r2SCAN gives YCuSn (Pnma) a minimum copper–tin bond distance d_min of 2.63 Å and a minimum yttrium–copper bond distance d_min of 3.04 Å. r2SCAN predicts that Ca4IrGe (C2/c) has a calculated band gap of 0.00 eV. r2SCAN+U predicts that ZnMnIrO6 (P-31c) has a principal component of the electric field gradient at the zinc site of 0.43 ×10²¹ V/m², a η_Q(Zn) of 0.90, a magnitude of e²qQ/h at the Zn site of 1.28 MHz, a highest nuclear quadrupole resonance frequency of zinc of 0.345 MHz and a principal component of the electric field gradient at the manganese site of 1.11 ×10²¹ V/m². PET-OMAD-S (machine-learned potential) predicts that Pt2Cu3Ga2 (R3m) has a cell volume per atom of 13.6 Å³/atom. r2SCAN predicts that Sc2MnCuGa4 (Amm2) has a formation energy of -0.48 eV per atom. r2SCAN predicts that Sc2Zn7 (Cmcm) has a scandium 3d occupation number per atom of 2.3, a band center ε_3d − E_F of occupied Sc states of -1.86 eV, a zinc 3d occupation number per atom of 10 and a band center ε_3d − E_F of occupied Zn states of -7.82 eV. r2SCAN with spin–orbit coupling gives RuSbP (Pmn21) (remark: The undoped crystal's own electrons and holes change the coefficient by 10 μV/K or more up to 10¹⁸ per cm³ at 300 K, up to 10²⁰ at 600 K and up to 10²⁰ at 900 K, and the second set's often at heavier doping and lower temperature too. Those values hang on the gap, and on giving electrons and holes the same relaxation time. r2SCAN usually makes a gap too narrow. HSE06 gives these bands a gap of 0.61 eV) an undoped electrical conductivity over relaxation time along the c axis at room temperature of 0.026 ×10¹⁸ per Ω m s, an undoped electrical conductivity over relaxation time along the c axis at 600 K of 0.68 ×10¹⁸ per Ω m s and an undoped electrical conductivity over relaxation time along the c axis at 900 K of 2.6 ×10¹⁸ per Ω m s. r2SCAN gives LaRh3Sb (Imma) an absorption cross section per unit volume of a small sphere in water from 400 to 700 nm of 16 μm²/μm³ and an absorption cross section per unit volume of a small sphere in water from 700 to 1350 nm of 4.6 μm²/μm³. HSE06 gives the (110) surface of NaEuAsS4 (Ama2) (ending in S over S and S, from the bulk band edges) a surface ionization potential (IP) of 5.74 eV. r2SCAN with spin–orbit coupling gives negative charge carriers (e⁻) in Ba2S3 (I41md) a Seebeck coefficient (1e+18 cm⁻³ doping, 300 K) of -692 μV K⁻¹, a Seebeck coefficient (1e+19 cm⁻³ doping, 300 K) of -493 μV K⁻¹, a Seebeck coefficient (1e+20 cm⁻³ doping, 300 K) of -298 μV K⁻¹ and a Seebeck coefficient (1e+21 cm⁻³ doping, 300 K) of -108 μV K⁻¹. r2SCAN gives Zr2NiSi (P21/m) a mean Si-site bond distance (CN = 2) of 2.362 Å. r2SCAN predicts that molybdenum trioxide (P63/m) has an elastic stiffness C11 of 50.7 GPa, an elastic stiffness C12 of 12.6 GPa, an elastic stiffness C13 of 30.2 GPa, an elastic stiffness C33 of 206 GPa and an elastic stiffness C44 of 27.6 GPa. r2SCAN+D3(BJ) gives beta-arsenic telluride (R-3m) a lowest zone-center optical phonon frequency (negative if imaginary) of 16.68 1/cm. r2SCAN+rVV10 gives Ba6As3P (P21/c) an E_above_hull of 61 meV per atom, a cohesive energy per atom of 3.88 eV per atom and a calculated density of 4.49 g/cm³. r2SCAN+U shifted to the HSE06 gap gives K3Ca2VF9 (P-3m1) a direct absorption edge (α = 1 μm⁻¹) of 5.71 eV, a calculated onset–gap separation (E_onset − E_gap) of 2.81 eV, a direct absorption edge (α = 10 μm⁻¹) of 9.31 eV, an α_direct at λ = 589 nm of 0.00 per μm and a η_max of an ideal 0.5 μm thick solar cell (direct transitions only) of 0.0 %. DD-RSH-CAM predicts that the point defect H(i) in Mg4HgS5 (R3m) has an ε(−/+) − E_v of 2.34 eV and an E_c − ε(−/+) of 0.82 eV. r2SCAN with spin–orbit coupling gives negative charge carriers (e⁻) in Mg2PN3 (Cmc21) a Seebeck coefficient (1e+18 cm⁻³ doping, 900 K) of -572 μV K⁻¹, a Seebeck coefficient (1e+19 cm⁻³ doping, 900 K) of -378 μV K⁻¹, a Seebeck coefficient (1e+20 cm⁻³ doping, 900 K) of -217 μV K⁻¹ and a Seebeck coefficient (1e+21 cm⁻³ doping, 900 K) of -122 μV K⁻¹. HSE06 gives Sr2ScRuO6 (Fm-3m) (remark: not the ground state) a lowest zone-center optical phonon frequency (negative if imaginary) of -124.9 1/cm. r2SCAN+rVV10 and r2SCAN predicts that Ag2CdGeTe2Se2 (C2) has a largest effective transverse piezoelectric coefficient of a clamped film of 0.25 C/m² and a max. energy harvesting FoM of 0.5 GPa. r2SCAN predicts that RbLuBeS3 (Cmcm) has an electron effective mass for density of states calculations of 0.73 m₀, an effective density of states at the conduction band edge at room temperature of 1.6e+19 cm^-3, an energy distance from the lowest conduction band to the next of 0.41 eV, a hole effective mass m_p* of 0.82 m₀, a hole density-of-states effective mass of 1.7 m₀ and a N_V (300 K) of 5.4e+19 cm^-3. r2SCAN+rVV10 predicts that europium polonide (Fm-3m) has a net magnetization of 3.50 μ_B/atom. r2SCAN gives the 121Sb Mössbauer parameters of CaRh4Sb2 (P42/mnm) a Sb isomer shift relative to InSb of 2.31 mm/s, a nuclear quadrupole coupling constant of antimony of -3.61 mm/s, a principal component of the electric field gradient at the antimony site of 8.24 ×10²¹ V/m² and a η_Q(Sb) of 0.23. r2SCAN shifted to the HSE06 gap predicts that RhSbSe (P213) has an α_direct at λ = 589 nm of 46 per μm and a η_max of an ideal 0.5 μm thick solar cell (direct transitions only) of 22.9 %. HSE06 gives WMoS4 (P-3m1) a calculated band gap of 1.30 eV. In the lab, WMoS4 (alloy, P63/mmc) shows a band gap of 1.4 eV (photoluminescence at ambient conditions).